DFT results

Within r2SCAN, Cu2Co3PdSe8 (space group R3m) is found to have a net magnetization of 0.0 μ_B/atom.
Cd2OS (space group I-42d) was studied in r2SCAN, where its energy separation between the two highest valence bands equals 0.07 eV.
Within r²SCAN+U shifted to the HSE06 gap, CuNi2AsO6 (space group R3) is found to have a refractive index extrapolated to infinite wavelength of 3.16, an electronic contribution to the dielectric constant of 9.97, a refractive index at 589 nm of 1.31, a birefringence in the long-wavelength limit of 0.235, a Δn at 589 nm of 0.434 and an E_onset (direct absorption, α = 1/μm) of 1.37 eV.
Within r²SCAN with HSE06 band edges, F on O's site in LiTaO2 (space group P63/mmc) (remark: further charges may be stable) is found to have a (+/0) level relative to the valence band maximum of 1.39 eV, a (+/0) level's depth below the conduction band minimum of 1.31 eV, a (0/−) level relative to the valence band maximum of 1.46 eV and a (0/−) level's depth below the conduction band minimum of 1.24 eV.
Within r²SCAN+U, Mn3B7O13Cl (space group F-43c) is found to have a volume of 10 Å³ per atom. In the lab, Mn3B7O13Cl (Pca21) shows a volume of 9.65 Å³/atom (diffraction).
Hole-type charge carriers in GaOF (space group P4_12_12) was studied in r²SCAN + spin-orbit coupling, where its S at carrier concentration 1e+18 cm⁻³ and T = 600 K equals 762 uV/K, its S at carrier concentration 1e+19 cm⁻³ and T = 600 K equals 564 uV/K, its S at carrier concentration 1e+20 cm⁻³ and T = 600 K equals 367 uV/K and its S at carrier concentration 1e+21 cm⁻³ and T = 600 K equals 181 uV/K.
LaMnFeO5 (space group Pbam) was studied in r²SCAN+U, where its volume equals 12 Å³ per atom.
hydroxyl topaz (Al2SiO4(OH)2) (space group Pnma) was studied in r²SCAN0, where its theoretical band-gap energy equals 9.0 eV.